First-principles data

Compound & Space group & Case & Functional & Result & measured \\
\hline
AgIn & No. 187 & (11$\bar{2}$0)-oriented surface, 4.8 Å film & PBEsol & work function Φ 4.38 eV & - \\
Sr$_2$ZnP$_2$ & No. 139 & - & PBEsol & theoretical energy band gap 0.30 eV & - \\
AlB2-type MgB2 & P6/mmm & -1.5% uniaxial strain along [11-20] & PET-OMat-S (machine-learned potential) & atomic volume 9.5 Å³/atom & unstrained MgB2 (P6/mmm): volume 9.68 Å³/atom (diffraction) \\
rock-salt barium selenide & - & -2% uniaxial strain along [111] & PBE0 & theoretical energy band gap 3.45 eV & unstrained BaSe (Fm-3m): band gap 3.7 eV \\
Ca2HfO4 & Pbam & - & an optimally tuned hybrid (PBE-based) & tuned short-range exact-exchange admixture 28.5 %; quadratic spread of the Wannier function used to tune the functional 1.15 Å² & - \\
KAgRe2O8 & I-4 & - & r2SCAN+rVV10 & highest Γ-point phonon frequency without LO–TO splitting 990 cm⁻¹; position of the strongest Raman peak between 700 and 1400 cm⁻¹ 971 cm⁻¹; Raman scattering efficiency of the strongest peak in the 700–1400 cm⁻¹ range 537.5 10⁻⁹ per cm and steradian; total Raman dS/dΩ (non-LO modes, 700–1400 cm⁻¹) 941.7 10⁻⁹ per cm and steradian; integrated intensity of the strongest Raman peak between 700 and 1400 cm⁻¹ relative to the whole spectrum 28 % & - \\
LiPt$_2$ & No. 227 & - & PET-OMAD-S (machine-learned potential) & G$_{VRH}$ 81.13 GPa; VRH Young's modulus 207.5 GPa; elastic stiffness c11 230.8 GPa; elastic stiffness c12 119.3 GPa; elastic stiffness c44 104.3 GPa; isotropic Poisson ratio (VRH) 0.279 & - \\
Ti$_3$Sb & No. 223 & - & PET-OMAD-S (machine-learned potential) & atomic volume 17.1 Å³/atom & volume 17.76 Å³/atom (diffraction) \\
C15 NaAu$_2$ & - & - & LDA & theoretical energy band gap 0.00 eV & - \\
HfC & P-6m2 & - & PBEsol & theoretical energy band gap 0.00 eV & - \\
Na$_2$TiSi$_4$O$_{11}$ & No. 79 & - & r²SCAN & theoretical smallest direct gap 4.21 eV & - \\
NaGdSiS$_4$ & No. 62 & - & PBEsol & PBEsol band gap excluding f states (at the Hubbard-I valence) 2.3 eV & - \\
ε-zirconium dihydride & - & -3.6% uniaxial strain along [100], other dimensions held & PBEsol & average nearest-neighbor distance ⟨d$_{NN}$⟩ 2.026 Å; shortest bond length from H to its first coordination sphere 2.026 Å; longest H–X distance (X = first-shell neighbor) 2.222 Å & - \\
CoMn$_2$F$_6$ & No. 162 & transition: Curie & PBE force theorem & force-theorem Weiss temperature -343 K; energy width of the spin-wave dispersion within the force-theorem approach 108 meV; coefficient D of the long-wavelength magnon dispersion ħω ≈ Dq² from the force theorem 181 meV Å² & - \\
CaBe$_2$P$_2$ & No. 164 & - & PET-MAD-S 1.6 (machine-learned potential) & average κ$_L$ at 300 K 22.61 W/m·K; basal-plane (⊥ c) lattice thermal conductivity at T = 300 K 25.06 W/m·K; c-axis κ$_{lat}$ at 300 K 17.71 W/m·K; directionally averaged lattice thermal conductivity at 300 K without isotope scattering 23.34 W/m·K & - \\
Tl2PbCl4 & I-42d & - & HSE06 & theoretical smallest direct gap 3.63 eV & - \\
cubic gallium(III) phosphide & - & - & LDA & hole effective mass (harmonic mean over directions) 0.201 m0 & hole mass 0.5 m_e (zincblende, 300 K) \\
cubic cadmium(II) fluoride & - & -3% uniaxial strain along [001] & GW (G0W0 from PBE) & theoretical E$_g$^dir 6.193 eV & unstrained CdF2 (Fm-3m): smallest direct gap 8.7 eV \\
Be$_3$H$_4$F$_2$ & No. 5 & - & HSE06 & magnetic moment 0.00 μB/atom & - \\
KBaCu2Sb2 & P-3m1 & - & r²SCAN & ρ$_{calc}$ 5.15 g/cm^3; formation energy with respect to competing phases 48 meV per atom; cohesion energy 3.19 eV per atom; Fermi-level density of states 0.24 per eV per atom & - \\
Sc$_3$RhAu$_2$ & No. 164 & - & PBEsol & ρ$_{calc}$ 9.672 g/cm^3; average nearest-neighbor distance ⟨d$_{NN}$⟩ 2.799 Å; unit cell dimension a 4.649 Å; c-axis lattice parameter 5.795 Å; average bond length from Rh to its 8 closest atoms 2.862 Å; average bond length from Au to its 8 closest atoms 2.866 Å & - \\
Ag$_2$ReI$_6$ & No. 189 & - & r2SCAN+rVV10 & ρ$_{calc}$ 6.67 g/cm^3; formation energy with respect to competing phases 56 meV per atom; cohesion energy 2.66 eV per atom & - \\
NiCu$_2$Al & No. 10 & +0.5% biaxial strain in the (001) plane & PBE & atomic volume 12.2 Å³/atom & - \\
W$_3$MoO$_8$ & No. 156 & - & r²SCAN & shear modulus 114 GPa; E-modulus 291 GPa & - \\